Computed values

Zn₂Pt₃Mg [P4/mmm, #123] | r2SCAN | Drude plasma energy ħΩ_p 6.94 eV | rms Fermi velocity ⟨v_F²⟩^(1/2) 11.6 ×10⁵ m/s | resistivity–mean free path product (ρλ) 12.4 ×10⁻¹⁶ Ω m² | minimum plasma frequency 6.76 eV | maximum plasma frequency 7.28 eV | figure of merit ρλ along the optimal transport axis 11.2 ×10⁻¹⁶ Ω m²
Ga₃ZnLa₃Ge₂ [P-62m, #189] | r2SCAN | La 5d projected DOS at the Fermi level (states/eV per La atom) 0.44 | La 4f projected DOS at the Fermi level (states/eV per La atom) 0.042 | Zn 3d projected DOS at the Fermi level (states/eV per Zn atom) 0.015 | Ga 4s projected DOS at the Fermi level (states/eV per Ga atom) 0.024 | Ga 4p projected DOS at the Fermi level (states/eV per Ga atom) 0.16 | Ge 4s projected DOS at the Fermi level (states/eV per Ge atom) 0.004
Zr₈RhY₇N₁₆ [P-1, #2] | PBEsol | modulus of elasticity in shear 140 GPa | Young modulus 346 GPa
Co₄FeMn₅ [P4/mmm, #123] | r2SCAN | Mn 3d projected DOS at the Fermi level (states/eV per Mn atom) 0.50 | Fe 3d projected DOS at the Fermi level (states/eV per Fe atom) 0.88 | Co 3d projected DOS at the Fermi level (states/eV per Co atom) 0.54
CdBaSbI [R-3m, #166] | r²SCAN+rVV10 | electron density-of-states effective mass 0.34 mₑ | effective density of states in the conduction band at 300 K 4.9e+18 cm^-3 | energy separation between the two lowest conduction bands 1.16 eV | effective mass of a hole (m*h) 0.80 mₑ | mdh* 1.8 mₑ | effective DOS Nv (T = 300 K) 5.9e+19 cm^-3
CTe₂ [Pbcn, #60] | PBEsol+D3 (remark: doubtful) | directionally averaged hole effective mass (harmonic mean) 0.522 mₑ
GaTiGe [Cmcm, #63] | r2SCAN | Ti 3d orbital occupancy per atom 3.0 | mean energy of the filled titanium 3d states measured from the Fermi level -1.80 eV | Ga 4s orbital occupancy per atom 1.1 | mean energy of the filled gallium 4s states measured from the Fermi level -6.39 eV | Ga 4p orbital occupancy per atom 2.2 | mean energy of the filled gallium 4p states measured from the Fermi level -3.81 eV
Co₃Si₂ [R-3m, #166] | PBEsol | density 6.713 g cm⁻³ | mean NN distance 2.302 Å | a-axis lattice constant 4.823 Å | unit-cell parameter c 17.17 Å | mean Co-site bond distance (CN = 11) 2.406 Å
Sc7V9O24 [P1] | HSE06 | max abs(m) in V atomic spheres 1.57 Bohr magnetons
CdK₂Cs₂P₂(11-20) slab [R-3m, #166], 5.8 Å slab | PBEsol | surface formation energy 0.2 J/m2
Cu as an interstitial at the interface of CoSi2(001) on Si(001), sevenfold, 1.69×10¹⁴ per cm² | r2SCAN (remark: another sort of site lies lower; the contact is strongly strained; a lone dopant may differ; an idealized interface; this method failed its lab check) | relative energy of an interstitial in bulk silicon (main interface site as zero) 1.83 eV | relative energy of the interface interstitial (main interface site as zero) 0.00 eV | energy difference ΔE for Co-site substitution in the first CoSi₂ atomic layer, measured from the main interface site -0.40 eV | ΔE (substituting for Co in bulk CoSi₂, relative to the main interface site) 0.05 eV | energy difference, bulk interstitial in CoSi₂ minus principal interface site 1.28 eV
WCuO₄ [P-1, #2], evaluated at temperature T = 300 K | r2SCAN | a-axis κph within one 100 nm crystallite 3.4 W/m-K | phonon thermal conductivity in the b direction inside one 100 nm grain 4.4 W/m-K | κL along c in a single 100 nm grain 3.7 W/m-K
AlCoFe₆ [P4/mmm, #123] | r2SCAN | largest atomic magnetic moment 2.80 Bohr magnetons | net magnetization 2.16 T | absolute value of the spin polarization at EF 23 % | magnetic energy difference ΔE = E_other − EFM (lowest-energy other order) 165 meV per magnetic atom
4H-SiC, Fe in an interstitial position | r²SCAN with HSE06 band edges | (-1/-2) thermodynamic transition level above the valence band edge 2.76 eV | (-1/-2) thermodynamic transition level below the conduction band edge 0.39 eV
wurtz-stannite CdCu₂SiSe₄, free holes | r²SCAN with spin–orbit coupling (remark: The undoped crystal's own electrons and holes change the coefficient by 10 μV/K or more up to 10¹⁸ per cm³ at 900 K, and the second set's often at heavier doping and lower temperature too. Those values hang on the gap, and on giving electrons and holes the same relaxation time. r2SCAN usually makes a gap too narrow. HSE06 gives these bands a gap of 1.53 eV) | peak thermoelectric power factor per relaxation time at 300 K 8.6 ×10¹⁰ W/(m K² s) | peak thermoelectric power factor per relaxation time at 600 K 27 ×10¹⁰ W/(m K² s) | peak thermoelectric power factor per relaxation time at 900 K 42 ×10¹⁰ W/(m K² s)
BiZr₃ [I-4, #82] | r2SCAN | mean atomic volume 24 Å3/atom
Ga₀.₆₈₇₅Al₀.₃₁₂₅N/Ga₀.₄₃₇₅Al₀.₅₆₂₅N interface on a (0001) GaN substrate | HSE06 with spin–orbit coupling (remark: this method failed a lab check: barrier for holes) | VBM of Ga0.6875Al0.3125N relative to Ga0.4375Al0.5625N 0.109 eV
FeSrTeO₆ [P-31c, #163] | r²SCAN+U | minimum tellurium–oxygen bond distance d_min 1.93 Å | minimum iron–oxygen bond distance d_min 1.95 Å | minimum strontium–oxygen bond distance d_min 2.54 Å
ordered Sn₀.₃₇₅Ge₀.₆₂₅Se₀.₁₂₅Te₀.₈₇₅ [P1, #1], substitutional Al impurity at the Ge site (site 5 of 5), site fraction 1/10 | PBEsol | substitutional energy -0.1 eV
TiVCo [Cmcm] | r2SCAN | principal EFG component Vzz at the Ti site -0.94 ×10²¹ V/m² | EFG asymmetry (Ti) 0.15 | magnitude of CQ(Ti) 5.60 MHz | frequency of the uppermost Ti NQR line 1.20 MHz | principal EFG component Vzz at the V site -1.69 ×10²¹ V/m² | EFG asymmetry (V) 0.66
CdAg₂SiSe₄ [I-42m, #121], Se-on-Cd antisite defect | r²SCAN+rVV10 with HSE06 band edges (remark: further charges may be stable) | (0/-1) thermodynamic transition level above the valence band edge 0.90 eV | (0/-1) thermodynamic transition level below the conduction band edge 0.50 eV | (-1/-2) thermodynamic transition level above the valence band edge 1.19 eV | (-1/-2) thermodynamic transition level below the conduction band edge 0.21 eV
CaPbSe2 [P4/mmm] | HSE06 | computed energy band gap 1.0 eV
InSiAs [Imm2, #44] | r²SCAN+rVV10 | modulus of elasticity in shear 38 GPa | Young modulus 95 GPa
chalcopyrite-type BeSiP₂, interstitial Be | r²SCAN with HSE06 band edges | (+2/+1) thermodynamic transition level above the valence band edge 1.20 eV | (+2/+1) thermodynamic transition level below the conduction band edge 0.68 eV | (+1/0) thermodynamic transition level above the valence band edge 1.56 eV | (+1/0) thermodynamic transition level below the conduction band edge 0.31 eV
C₁₀H₁₃ClN₃O₃P [P-1, #2] | r²SCAN+rVV10 | E_form -0.3 eV per atom
Fe₅Nb₂TaB₂ [P4/mbm, #127] | r2SCAN | Drude plasma energy ħΩ_p 2.50 eV | rms Fermi velocity ⟨v_F²⟩^(1/2) 2.83 ×10⁵ m/s | resistivity–mean free path product (ρλ) 25.0 ×10⁻¹⁶ Ω m² | minimum plasma frequency 1.33 eV | maximum plasma frequency 3.90 eV | figure of merit ρλ along the optimal transport axis 11.3 ×10⁻¹⁶ Ω m²
ZrKCsS₃ [C2/c, #15], substitutional Al impurity at the Zr site, growth conditions most conducive to defect formation | r²SCAN+rVV10 with HSE06 band edges | E_form at the VBM (q = +3) -0.85 eV | E_form at the VBM (q = +2) -0.54 eV | E_form at the VBM (q = +1) -0.44 eV | E_form at the VBM (q = 0) 1.04 eV | E_form at the VBM (q = -1) 2.13 eV
NaCl-type TbAs | r2SCAN | small-sphere absorption in water over the 400–700 nm range 12 μm²/μm³ | small-sphere absorption in water over the 700–1350 nm range 4.7 μm²/μm³
TaLuO₄ [Cmc2₁, #36], uniaxial ε_[001] = +3%, ε⊥ = 0 | r2SCAN | average electron effective mass 1.62 mₑ
Mo [Im-3m, #229] | WC | mean atomic volume 16 Å3/atom [experiment: volume 15.57 Å³/atom (diffraction)]
ZnPbTi4N2 [P-6m2], +1.6% biaxial strain in the (0001) plane | r2SCAN | mean atomic volume 14 Å3/atom
BiSr₂LiS₄ [Imma, #74] | r²SCAN shifted to the HSE06 gap | long-wavelength limit of the optical refractive index n∞ 2.51 | electronic dielectric constant 6.32 | real refractive index (589 nm) 2.72 | birefringence in the long-wavelength limit 0.098 | optical birefringence at 589 nm 0.140 | E_onset (direct absorption, α = 1/μm) 2.78 eV